Calculated properties

According to MACE-MPA-0 (machine-learned potential), tetragonal Sn2ZnCdAs4 (I-4) (under 1.5 GPa) has a volume of 27.1 Å³ per atom.
According to r2SCAN meta-GGA, monoclinic Ta3BaO8 (C2/m) has a volume of 17.5 Å³ per atom.
At the r2SCAN meta-GGA level, monoclinic ScPuNp2P4 (P2/m) shows a volume of 22.6 Å³ per atom.
At the r²SCAN+rVV10 level, monoclinic Au2Sn2B2O8 (P2_1) shows a volume of 12.1 Å³ per atom.
According to DFT (PBEsol), orthorhombic Ag4Pd3NiMg (Imm2) has a volume of 15.2 Å³ per atom.
According to r2SCAN meta-GGA, monoclinic Al7Co2Fe5 (P2/m) has a volume of 12.2 Å³ per atom.
At the rVV10 level, Al2Te2BrI (Cm) shows a volume of 34.7 Å³ per atom.
At the r²SCAN+rVV10 level, tetragonal BeCd2HgTe4 (P-42m) shows a volume of 29.9 Å³ per atom.
According to r2SCAN meta-GGA, rhombohedral WTa3Na3N8 (R-3m) has a volume of 12.6 Å³ per atom.
At the mBEEF level, MoZnAl2 (I-4m2) shows a volume of 14.3 Å³ per atom.
According to r²SCAN+rVV10, Na7LiCd4SnGe3S16 (P1) has a volume of 24.6 Å³ per atom.
According to r2SCAN meta-GGA, tetragonal germanium phosphide has a volume of 17.9 Å³ per atom. As measured, GeP (C2/m) has a volume of 20.75 Å³/atom (90 K, diffraction).
At the r²SCAN+rVV10 level, rhombohedral Al2Ca4Sb2Te3 (R-3m) shows a volume of 30.1 Å³ per atom.
At the DFT (PBEsol) level, tetragonal Al2In2PNSb2 (P-4m2) (superlattice with a 2 + 2 repeat) shows a volume of 23.6 Å³ per atom.
At the r2SCAN meta-GGA level, monoclinic La4GeSi (C2/c) shows a volume of 30.2 Å³ per atom.
At the r²SCAN+rVV10 level, PaOBr (C2/m) shows a volume of 22.2 Å³ per atom.
According to GFN1-xTB (tight binding), trigonal Mo2W2SSe7 (P3m1) (+0.5% biaxial strain parallel to (0001)) (remark: doubtful: it relaxed to a cell whose proportions differ from the given one's by over 8%) has a volume of 19.2 Å³ per atom.
At the r2SCAN meta-GGA level, triclinic Er2(C2O4)(HPO3)2·4H2O (P-1) shows a volume of 10.1 Å³ per atom. Measurements on it find a volume of 10.39 Å³/atom (293 K, diffraction).
According to r²SCAN+U, spinel magnesium ferrite has a volume of 10.8 Å³ per atom. As measured, it has a volume of 10.43 Å³/atom (diffraction).
According to MEAM (force field), CoPd2 (Immm) (+2.25% biaxial strain in the (001) plane) has a volume of 13.8 Å³ per atom.
At the r2SCAN meta-GGA level, Hf2IrHg (P4/nmm) shows a volume of 19.3 Å³ per atom.
According to MS1, orthorhombic magnesium orthosilicate (Cmc2_1) (under 20 GPa) has a volume of 8.0 Å³ per atom. Experiment gives Mg2SiO4 (Pnma) at ambient pressure a volume of 10.37 Å³/atom (diffraction).
According to r2SCAN meta-GGA, rhombohedral Ni2TeSe (R3m) has a volume of 20.2 Å³ per atom.
At the r²SCAN+rVV10 level, monoclinic PdSe2Br2 (C2/m) shows a volume of 24.5 Å³ per atom.